First-principles data

compound & symmetry & system & method & remark & result & experiment \\
\hline
iron monoboride (FeB) & #63 & - & r2SCAN+rVV10 & - & heat of formation -0.3 eV per atom & FeB (Pnma): formation enthalpy -71.2 kJ/mol (powder, 298 K) \\
Cu$_{2}$InAlSe$_{4}$ & #82 & Mg-for-Cu substitution, site 2c at 0 0.5 0.25, in the growth that favours it most & r2SCAN with HSE06 band edges & - & ΔH$_{f}$ (E$_{F}$ = E$_{VBM}$ + E$_{g}$/2) 0.28 eV & - \\
(10-10)-oriented Ba$_{12}$Br$_{5}$F$_{19}$ surface & #189 & - & DFT (r2SCAN) & - & E$_{surf}$ 0.5 J/m2 & - \\
K$_{2}$PbGeBr$_{6}$ & #146 & at 3 GPa & DFT-PBEsol & without LO-TO splitting & maximum zone-center phonon frequency (no LO-TO splitting) 178 cm-1 & - \\
Ba$_{4}$SrS$_{5}$ & #71 & - & r2SCAN+rVV10 & - & ΔE$_{hull}$ 12 meV atom⁻¹; cohesion energy 5.07 eV per atom; crystal density 4.19 g/cm3 & - \\
amorphous SiO$_{2}$/largely crystalline HfO$_{2}$ stack with an Eu–Lu oxide layer (50% Eu, 50% Lu) at a total cation areal density of 10.9×10¹⁴ cm⁻² & - & - & r2SCAN with HSE06's opening & a learned potential made the glass; this method failed its lab check; 4f levels left out & computed energy gap of the slab 4.857 eV & - \\
Li$_{2}$BaGeS$_{4}$ & #121 & - & DFT (r2SCAN) & - & EFG tensor eigenvalue V$_{zz}$ for Li 0.182 ×10²¹ V/m²; electric field gradient asymmetry η at the lithium nucleus 0.00; absolute value of the nuclear quadrupole coupling constant of lithium 0.176 MHz; highest nuclear quadrupole resonance frequency of lithium 0.088 MHz; EFG tensor eigenvalue V$_{zz}$ for Ba -2.04 ×10²¹ V/m²; electric field gradient asymmetry η at the barium nucleus 0.00 & - \\
Ga$_{4}$Sb$_{3}$As & #121 & - & r2SCAN+rVV10 and r2SCAN & - & electron polaron coupling constant α 0.023; electron-polaron binding energy E$_{b}$ 0.70 meV; electron-polaron mass m$_{pol}$ 0.033 m_0; hole–LO-phonon Fröhlich coupling α$_{h}$ 0.070; hole polaron stabilization energy 2.1 meV; m* (hole polaron) 0.33 m_0 & - \\
Cs$_{2}$Rb$_{2}$NaLi$_{3}$S$_{4}$ & #42 & - & AM05 & - & computed minimum direct band gap 2.763 eV & - \\
C$_{13}$H$_{11}$FO$_{4}$ & #2 & - & r2SCAN+rVV10 & - & single-crystal elastic constant C44 8.2 GPa; single-crystal elastic constant C55 7.2 GPa; single-crystal elastic constant C66 15.1 GPa; single-crystal elastic constant C14 0.6 GPa; single-crystal elastic constant C15 0.2 GPa; single-crystal elastic constant C16 -8.7 GPa & - \\
TlAgReCl$_{6}$ & #163 & - & r2SCAN+rVV10 shifted to the HSE06 gap & - & refractive index extrapolated to infinite wavelength 2.00; electronic dielectric constant 4.01; refractive index at a wavelength of 589 nm 2.12; static electronic birefringence 0.044; birefringence (λ = 589 nm) 0.074; optical absorption edge at 1 μm⁻¹ (direct transitions only) 2.72 eV & - \\
Y2WO6 & P212121 & interstitial O, in the growth that favours it most & r2SCAN with HSE06 band edges & - & ΔH$_{f}$ (E$_{F}$ = E$_{VBM}$ + E$_{g}$/2) 2.26 eV & - \\
PbHoCuSe3 & Pnma & - & DFT (r2SCAN) & without LO-TO splitting & maximum zone-center phonon frequency (no LO-TO splitting) 202 cm-1 & - \\
SrMgSe$_{2}$ & #166 & - & hybrid DFT (HSE06) & - & computed bandgap energy 3.2 eV & - \\
KAgO$_{2}$ & #15 & - & hybrid DFT (HSE06) & - & heat of formation -0.5 eV per atom & - \\
Ca$_{2}$Pt$_{3}$CuSi$_{4}$ & #115 & - & DFT (r2SCAN) & - & total DOS at the Fermi energy calculated with SOC 0.39 per eV per atom; cohesion energy calculated with SO coupling 5.08 eV per atom & - \\